Calculated properties

As measured, Cu2In2O5 (Pna21) has a volume of 11.85 Å³/atom (diffraction). r2SCAN+U predicts that Cu$_2$In$_2$O$_5$ (space group P2/c) has an atomic volume of 12 Å³/atom.
r2SCAN+rVV10 predicts that AsTe (space group P$\bar{3}$m1) has an atomic volume of 27 Å³/atom.
PBEsol gives Al$_3$SbAs$_2$ (space group P$\bar{3}$m1) (ordered P$\bar{3}$m1 structure with 17% unlike-atom pairs) an atomic volume of 20 Å³/atom.
r2SCAN+U predicts that Co$_3$OF$_5$ (space group Cm) has an atomic volume of 11 Å³/atom.
When LiPd (Pm-3m) is measured, the volume is 13.19 Å³/atom (diffraction). PBEsol gives CsCl-type LiPd (space group Pm-3m) an atomic volume of 13 Å³/atom.
r2SCAN predicts that Ba$_2$MgGe$_2$O$_7$ (space group P$\bar{4}$2$_1$m) has an atomic volume of 16 Å³/atom.
PET-OMAD-S (machine-learned potential) gives Zn$_4$S$_3$Te (space group R3m) an atomic volume of 21 Å³/atom.
r2SCAN gives LiRuP (space group P4/nmm) an atomic volume of 15 Å³/atom.
vdW-DF-cx gives AlNbO$_4$ (space group P2$_1$2$_1$2) ((100) in-plane biaxial strain of +0.5%) an atomic volume of 10 Å³/atom.
r2SCAN gives Ga3Sn (space group Fm-3m) an atomic volume of 21 Å³/atom.
LDA gives CS$_2$ (space group P4$_2$/mnm) (under an applied pressure of 2 GPa) an atomic volume of 20 Å³/atom.
In experiments on CO2 (Pa-3), the volume is 14.82 Å³/atom (150 K, diffraction). r2SCAN+rVV10 gives CO$_2$ phase I (nonmagnetic calculation) an atomic volume of 13 Å³/atom.
r2SCAN+U gives Ca$_2$ScMoO$_6$ (space group C2/m) an atomic volume of 12 Å³/atom.
r2SCAN+rVV10 gives CsBi$_5$Fe$_6$O$_{17}$ (space group C2) an atomic volume of 16 Å³/atom.
r2SCAN gives Ge$_4$O$_2$SBr$_2$ (space group C2/m) an atomic volume of 22 Å³/atom.
In experiments on GaN (P63mc), the volume is 11.52 Å³/atom (diffraction). MACE-MPA-0 (machine-learned potential) predicts that GaN (space group P4$_2$/mnm) has an atomic volume of 12 Å³/atom.
r2SCAN+D4 predicts that AlGa5Si6P6 (space group Cm) has an atomic volume of 20 Å³/atom.
PBEsol predicts that Ag$_5$Al$_3$ (space group C2/m) has an atomic volume of 16 Å³/atom.
Experiment gives unstrained Cu2ZnSnS4 (I-4) a volume of 20.02 Å³/atom (293 K, diffraction). rVV10 gives Cu$_2$ZnSnS$_4$ (space group P$\bar{4}$2m) ((001) in-plane biaxial strain of -1.2%) an atomic volume of 21 Å³/atom.
r2SCAN gives Sc$_3$CoGa$_3$Ge$_2$ (space group P$\bar{6}$2m) an atomic volume of 17 Å³/atom.
MACE-MPA-0 (machine-learned potential) gives BaIrGeO6 (space group P312) an atomic volume of 15 Å³/atom.
r2SCAN predicts that BaIrZn$_2$In (space group P4/mmm) has an atomic volume of 25 Å³/atom.
HSE06+D3(BJ) predicts that Ca$_6$SO$_2$Cl$_6$ (space group P$\bar{3}$1m) has an atomic volume of 22 Å³/atom.
PBEsol predicts that TiCu$_3$ (space group P6$_3$/mmc) has an atomic volume of 13 Å³/atom.
r2SCAN+rVV10 gives Cs$_2$NbBr$_5$Cl (space group I4mm) an atomic volume of 34 Å³/atom.
r2SCAN predicts that Pr$_4$Ni$_2$InB$_6$ (space group R$\bar{3}$m) has an atomic volume of 16 Å³/atom.
When PtIn2 (Fm-3m) is measured, the volume is 21.48 Å³/atom (diffraction). r2SCAN gives PtIn2 (space group Fm-3m) an atomic volume of 22 Å³/atom.
r2SCAN gives Cu$_2$TaAl (space group Fm$\bar{3}$m) an atomic volume of 14 Å³/atom.
B3LYP+SOC gives InGa3As2Sb2 (space group Amm2) (at 6 GPa) an atomic volume of 26 Å³/atom.
PET-MAD-S 1.6 (machine-learned potential) gives KSrI3 (space group Cmcm) (at 8 GPa) an atomic volume of 32 Å³/atom.
r2SCAN predicts that Mg$_2$S$_2$Cl$_3$ (space group P$\bar{1}$) has an atomic volume of 27 Å³/atom.
MACE-MPA-0 (machine-learned potential) gives CaTiAs2O8 (space group P-3) (remark: doubtful) an atomic volume of 14 Å³/atom.